When V2GeC (P63/mmc) is measured, a = 3.003 Å (powder, X-ray diffraction). According to vdW-DF-cx, V₂GeC [No. 194] has a lattice constant a of 2.981 Å and a lattice constant c of 12.061 Å.
Experiment gives Nb12O29 (C2/m) a = 20.717 Å (diffraction, on the paper's own axes). At the r2SCAN level, m-Nb₁₂O₂₉ (+0.8% biaxial strain in the (100) plane) shows a lattice constant a of 20.75 Å, a lattice constant b of 3.847 Å, a lattice constant c of 15.89 Å, a density of 4.515 g/cm³, a mean distance to the nearest neighbour of 1.870 Å and a shortest distance from O to its first shell of neighbours of 1.754 Å.
At the r2SCAN+D3(BJ) level, In2Ga2Se3Te [Cm] shows a lattice constant a of 16.77 Å, a lattice constant b of 3.977 Å, a lattice constant c of 6.902 Å, a density of 5.347 g/cm³, a mean distance to the nearest neighbour of 2.539 Å and a β of the conventional cell of 98.11 °.
In experiments on PbRh (P6/mmm), a = 5.678, c = 4.428 Å (CoSn type, X-ray diffraction). At the MS2 level, CoSn-type PbRh shows a lattice constant a of 5.654 Å and a lattice constant c of 4.448 Å.
At the r2SCAN level, scandium replacing yttrium (Sc(Y)) in Al₃IrY₂ [No. 194] (1 in 12) shows a lattice constant a of 5.495 Å, a lattice constant c of 8.676 Å, a mean distance from the doped site to its 16 nearest neighbours of 3.198 Å and a change in volume per atom of -0.859 %.
At the HSE06 level, GaInPSb [No. 6] shows a lattice constant a of 6.019 Å, a lattice constant b of 4.240 Å, a lattice constant c of 8.505 Å, a density of 5.160 g/cm³, a mean distance to the nearest neighbour of 2.518 Å and a β of the conventional cell of 90.05 °.
According to r2SCAN, La2PtAl3 [R-3m] has a lattice constant a of 5.666 Å and a lattice constant c of 13.70 Å.
Experimentally, WCaSr2O6 (P21/c) has a = 5.77, b = 5.854 Å (powder X-ray diffraction, on the paper's own axes). According to AM05, WCaSr₂O₆ [No. 14] has a lattice constant a of 5.738 Å, a lattice constant b of 5.875 Å, a lattice constant c of 9.998 Å and a cell angle β of 125.23 degrees.
At the r2SCAN level, Au2HgGeS2Te2 [Fmm2] (remark: doubtful: two programs disagree under PBEsol) shows a lattice constant a of 8.474 Å.
According to r2SCAN, Zr6TiBi2 [P-62m] has a lattice constant a of 7.838 Å and a lattice constant c of 3.930 Å.
According to HSE06, F substituting for O (site 3 of 4) in Pb2MoO5 [C2/m] (1 in 20) has a lattice constant a of 14.31 Å, a lattice constant b of 5.876 Å, a lattice constant c of 7.548 Å, a mean distance from the doped site to its nearest neighbour of 1.970 Å and a change in volume per atom of 1.257 %.
According to r2SCAN+D3(BJ), As₂SSe₂ [No. 12] has a lattice constant a of 6.429 Å, a lattice constant b of 3.708 Å, a lattice constant c of 9.489 Å, a density of 5.122 g/cm³, a mean distance to the nearest neighbour of 2.615 Å and a mean distance from As to its 6 nearest neighbours of 2.646 Å.
According to r2SCAN, Al₃GaYN₅ [No. 44] (+0.5% biaxial strain in the (100) plane) has a lattice constant a of 3.220 Å, a lattice constant b of 3.245 Å, a lattice constant c of 23.03 Å, a density of 4.273 g/cm³, a mean distance to the nearest neighbour of 1.955 Å and a shortest distance from Y to its first shell of neighbours of 2.209 Å.
At the PBEsol level, Ni₅Mo [No. 216] shows a lattice constant a of 6.453 Å.
According to r2SCAN, AgCa₅ [No. 123] has a lattice constant a of 3.813 Å, a lattice constant c of 15.16 Å, a density of 2.322 g/cm³, a mean distance to the nearest neighbour of 3.516 Å and a shortest distance between two atoms of 3.220 Å.
In the lab, unstrained GaSb (F-43m) shows a density of 5.6 g/cm³ (solid at its melting point). According to r2SCAN, GaSb [No. 205] (+1.6% biaxial strain in the (111) plane) has a lattice constant a of 7.573 Å, a density of 5.859 g/cm³, a mean distance to the nearest neighbour of 2.639 Å, a shortest distance from Ga to its first shell of neighbours of 2.633 Å, a longest distance from Ga to its first shell of neighbours of 2.743 Å and a strain normal to the (111) plane of -0.831 %.
According to PBEsol, Fe4CoNi2 [Fmm2] has a lattice constant a of 2.839 Å, a lattice constant b of 3.920 Å, a lattice constant c of 27.36 Å, a density of 8.720 g/cm³, a mean distance to the nearest neighbour of 2.402 Å and a shortest distance from Co to its first shell of neighbours of 2.419 Å.
According to r2SCAN, Zn₂Pt₇Sr₃ [No. 12] has a lattice constant a of 9.639 Å, a lattice constant b of 5.564 Å and a lattice constant c of 9.117 Å.
At the r2SCAN level, sulfur replacing phosphorus (S(P)) (next to 3 Al and 1 In) in Al₅InP₆ [No. 21] (1 in 12) shows a lattice constant a of 5.544 Å, a lattice constant b of 16.46 Å, a lattice constant c of 5.560 Å, a mean distance from the doped site to its 4 nearest neighbours of 2.483 Å and a change in volume per atom of -0.507 %.
According to r2SCAN, Cd substituting for Ti in tetragonal PbTiO3 [P4mm] (1 in 8) has a lattice constant a of 3.822 Å, a lattice constant c of 4.704 Å, a mean distance from the doped site to its 5 nearest neighbours of 2.213 Å and a change in volume per atom of 3.752 %.
According to r2SCAN, HgZnSeTe [Pmn21] (-0.5% uniaxial strain along [100]) has a lattice constant a of 4.277 Å, a lattice constant b of 8.748 Å, a lattice constant c of 6.096 Å, a density of 6.880 g/cm³, a mean distance to the nearest neighbour of 2.570 Å and a shortest distance from Hg to its first shell of neighbours of 2.687 Å.
In experiments on Mn2Ba3O8 (R-3m), a = 5.711, c = 21.444 Å (295 K, diffraction) and the density is 5.25 g/cm³. At the HSE06 level, Mn₂Ba₃O₈ [No. 166] shows a lattice constant a of 5.731 Å, a lattice constant c of 21.38 Å, a density of 5.324 g/cm³, a mean distance to the nearest neighbour of 1.901 Å and a mean distance from Ba to its 6 nearest neighbours of 2.811 Å.
According to HSE06, ScLiC₂O₆ [No. 148] has a lattice constant a of 4.728 Å and a lattice constant c of 15.46 Å.
Experiment gives K2MgC2O6 (R-3m) a = 5.154, c = 17.288 Å (single crystal, synchrotron single-crystal XRD). At the r2SCAN+D3 level, K₂MgC₂O₆ [No. 166] shows a lattice constant a of 5.140 Å and a lattice constant c of 16.976 Å.
As measured, HfSi (Pnma) has a = 6.889, b = 3.772, c = 5.223 Å (diffraction, on the paper's own axes). As measured, unstrained HfSi (FeB type, Pnma) has a density of 10.27 g/cm³. According to r2SCAN, FeB-type HfSi (+0.5% biaxial strain in the (100) plane) has a lattice constant a of 6.837 Å, a lattice constant b of 3.793 Å, a lattice constant c of 5.252 Å, a density of 10.07 g/cm³, a mean distance to the nearest neighbour of 2.584 Å and a shortest distance from Si to its first shell of neighbours of 2.464 Å.
At the HSE06+D3 level, GeH₃BCl₅NSi [No. 11] (at 2 GPa) shows a lattice constant a of 7.231 Å, a lattice constant b of 6.638 Å, a lattice constant c of 8.938 Å, a density of 2.369 g/cm³, a mean distance to the nearest neighbour of 1.677 Å and a shortest distance from Si to its first shell of neighbours of 1.703 Å.
According to r2SCAN, Cs2Ca2PSb [P4mm] has a lattice constant a of 5.258 Å, a lattice constant c of 8.540 Å, a density of 3.507 g/cm³, a mean distance to the nearest neighbour of 3.279 Å and a mean distance from P to its 4 nearest neighbours of 2.937 Å.
When Pd2Ge (P-62m) is measured, a = 6.712, c = 3.408 Å (Fe2P type). At the BEEF-vdW level, hexagonal Pd2Ge [P-62m] shows a lattice constant a of 6.859 Å and a lattice constant c of 3.477 Å.
At the HSE06 level, P substituting for O in SrLa2O4 [Fd-3m] (1 in 16) shows a lattice constant a of 10.40 Å, a mean distance from the doped site to its 4 nearest neighbours of 2.927 Å and a change in volume per atom of 3.040 %.
According to r2SCAN, tellurium replacing tungsten (Te(W)) in AlWO₄ [No. 65] (1 in 4) has a lattice constant a of 6.358 Å, a lattice constant b of 6.563 Å, a lattice constant c of 2.943 Å, a mean distance from the doped site to its 6 nearest neighbours of 2.061 Å and a change in volume per atom of 2.990 %.
At the r2SCAN level, Y2IrSi [Amm2] (+1% uniaxial strain along [001]) shows a lattice constant a of 3.908 Å, a lattice constant b of 4.201 Å, a lattice constant c of 10.75 Å, a density of 7.493 g/cm³, a mean distance to the nearest neighbour of 2.718 Å and a shortest distance from Ir to its first shell of neighbours of 2.465 Å.
According to r2SCAN, Zn₂RuTi₃ [No. 123] has a lattice constant a of 3.104 Å, a lattice constant c of 9.322 Å, a density of 6.941 g/cm³ and a mean distance to the nearest neighbour of 2.682 Å.